DFT results

Q: What does LDA give for antifluorite Na2Te (-3% [001] uniaxial strain, lateral dimensions fixed)?
A: The energy relative to the unstrained structure is 3.203 meV/atom and the axial stress under uniaxial loading (tensile positive) is -1.135 GPa.

Q: What does PBEsol give for ScGaAl2N4 [#111] (+1.2% (001) biaxial strain)?
A: The elastic stiffness constant C33 is 220.1 GPa, the elastic stiffness constant C44 is 112.3 GPa, the energy relative to the unstrained structure is 1.860 meV/atom, the avg. in-plane stress (+ = tension) is 2.200 GPa, the ν_VRH is 0.309 and the longitudinal sound velocity v_l (polycrystalline) is 8.325 km/s.

Task: estimate the r²SCAN result for Ca3Si2P4 [P21/c].
Answer: crystallographic density D_x 2.53 g/cm³, E_hull (compound itself excluded from the hull) -67 meV/atom and cohesive energy 4.28 eV atom⁻¹

Task: estimate the r2SCAN+rVV10 result for MgSn2Br4Cl2 [#12].
Answer: heat of formation -1.21 eV atom⁻¹

Task: estimate the rVV10 result for graphite (C) [#194] (under biaxial strain of +3% in the (0001) plane, other dimensions fixed).
Answer: energy relative to the unstrained structure 56.49 meV/atom and avg. in-plane stress (+ = tension) 31.66 GPa

Task: estimate the LDA result for an isolated sheet of CoCrS2Br2 [#25] (1-layer).
Answer: net spin moment 0.49 μ_B/atom

Task: estimate the r2SCAN+rVV10 result for Ba2PBr [#166].
Answer: crystallographic density D_x 4.35 g/cm³, E_hull (compound itself excluded from the hull) -63 meV/atom and cohesive energy 4.22 eV atom⁻¹
In experiments on it, the density is 4.33 g/cm³ (anti-α-NaFeO2 type).

Q: What does r2SCAN+U give for ZnNiF6 [P312] (temperature: 300)?
A: The κ_L along the highest-κ direction at 300 K (r2SCAN, BTE) is 8.80 W/(m K), the lowest directional κ_L at 300 K (r2SCAN, phonon BTE) is 5.61 W/(m K), the r2SCAN Boltzmann-transport lattice thermal conductivity anisotropy (highest/lowest direction) at 300 K is 1.57, the r2SCAN-BTE orientationally averaged lattice thermal conductivity at 300 K in the isotopically pure limit is 6.73 W/(m K), the average frequency-normalised phonon broadening at 300 K at the r2SCAN level is 2.1 % and the phonon MFP at 50% of cumulative κ_L at 300 K from the Boltzmann transport equation with r2SCAN is 19.1 nm.

Task: estimate the PBEsol result for Bi2O2Se [#139] (+1.5% (001) biaxial strain).
Answer: minimum optical phonon frequency ω_min at the Γ point (imaginary modes negative) 28.81 1/cm, mean κ_lat (T = 300 K) 1.613 W/(m K), lattice thermal conductivity κ_⊥ (normal to c) at 300 K 1.927 W/(m K), lattice thermal conductivity in the c direction at 300 K 0.985 W/(m K) and mean phonon thermal conductivity κ_ph at 300 K, excluding phonon-isotope scattering 1.618 W/(m K)
Measurements on unstrained Bi2O2Se (I4/mmm) find a thermal conductivity of 1 W/(m K) (polycrystal, 295 K, measured total). Measurements on unstrained Bi2O2Se (I4/mmm) find a thermal conductivity of 1.74 W/(m K) (single crystal, in the basal plane, 300 K, frequency-domain thermoreflectance) and a thermal conductivity of 0.92 W/(m K) (single crystal, along c, 300 K, frequency-domain thermoreflectance).

Q: What does PBEsol give for YZnAl [#189]?
A: The cell volume per atom is 19.9 Å³ per atom.

Task: estimate the r2SCAN+rVV10 result for KBa(CO3)F [#187].
Answer: net spin moment 0.00 μ_B/atom

Task: estimate the r²SCAN result for Zr3Cd [#123].
Answer: cell volume per atom 22.6 Å³ per atom

Q: What does r2SCAN+U give for Ba4Fe3O10 [#12]?
A: The heat of formation is -2.29 eV atom⁻¹.

Q: What does a switching path give for Tm2GeI2 [#166]?
A: The intrinsic coercive field is 0.0 MV/cm.

Task: estimate the PBEsol+D3(BJ) result for an isolated sheet of CaCl2 (bilayer, 0° twist, Cl atop Ca).
Answer: bilayer binding energy 0.266 J/m2

Task: estimate the r2SCAN+U result for ThUF9 [#89].
Answer: heat of formation -3.99 eV atom⁻¹

Q: What does r²SCAN give for CaNiCu2Zn2 [Amm2]?
A: The bulk resistivity at room temperature is 10.6 μΩ cm.

Q: What does r²SCAN give for layered perovskite Ca2Nb2O7 [#4]?
A: The static ε_r is 36.0.
When it is measured, the static permittivity is 45 (monoclinic, constant strain, 33 component).

Q: What does HSE06 give for La2PTe [#123]?
A: The calculated band gap is 0.00 eV.

Q: What does r2SCAN+rVV10 give for C15 Au2Bi?
A: The crystallographic density D_x is 15.77 g/cm³, the E_hull (compound itself excluded from the hull) is 14 meV/atom, the cohesive energy is 3.38 eV atom⁻¹ and the DOS(E_F) is 0.21 per eV per atom.
In the lab, Au2Bi (Fd-3m) shows a density of 15.46 g/cm³ (maldonite, directly measured).

Q: What does HSE06 give for K2AgNbS4 [I-4]?
A: The calculated E_g^dir is 1.84 eV.

Q: What does r²SCAN give for Li2MgTl [#225]?
A: The cell volume per atom is 18.8 Å³ per atom.
When it is measured, the volume is 19.68 Å³/atom (diffraction).

Q: What does LDA give for InGa2N3 [#8] (Cm chemical order, 50% hetero-pairs)?
A: The calculated band gap is 0.69 eV.

Task: estimate the r²SCAN result for PbSn(BO3)2 [#148].
Answer: crystallographic density D_x 6.08 g/cm³, E_hull (compound itself excluded from the hull) -2 meV/atom and cohesive energy 5.70 eV atom⁻¹

Q: What does PBEsol give for antifluorite Na2Se (at 2 GPa)?
A: The cell volume per atom is 24.1 Å³ per atom.
In the lab, Na2Se (Fm-3m) at ambient pressure shows a volume of 26.31 Å³/atom (diffraction).

Task: estimate the r2SCAN+rVV10 result for BaS2O3 [#2].
Answer: heat of formation -2.00 eV atom⁻¹

Q: What does r²SCAN give for KCO2F [#1]?
A: The shear elastic modulus is 6.3 GPa and the Young's modulus E is 16.3 GPa.

Q: What does r2SCAN+rVV10 give for YH2Br [R-3m]?
A: The heat of formation is -1.26 eV atom⁻¹.

Q: What does PBEsol give for NbTiCN [#156]?
A: The bulk modulus is 277 GPa.

Q: What does r²SCAN give for sphalerite-type CdTe?
A: The crystallographic density D_x is 5.65 g/cm³, the E_hull (compound itself excluded from the hull) is -333 meV/atom and the cohesive energy is 2.24 eV atom⁻¹.
Experiment gives it a density of 5.8569 g/cm³ (sphalerite, 298 K, X-ray density) and a cohesive energy of 2.08 eV per atom (zincblende).

Task: estimate the PBEsol result for L12 TiPd3 (under uniaxial strain of +0.8% in the [001] direction).
Answer: crystallographic density D_x 10.51 g/cm³, average nearest-neighbour interatomic distance 2.727 Å, smallest first-neighbour distance of titanium 2.727 Å, longest center-to-vertex distance in the Ti coordination polyhedron 2.742 Å and average transverse strain -0.273 %

Q: What does PBE+D3 give for InGaN2 [#160] (+1% [0001] uniaxial strain, lateral dimensions fixed)?
A: The energy relative to the unstrained structure is 1.082 meV/atom and the axial stress under uniaxial loading (tensile positive) is 2.984 GPa.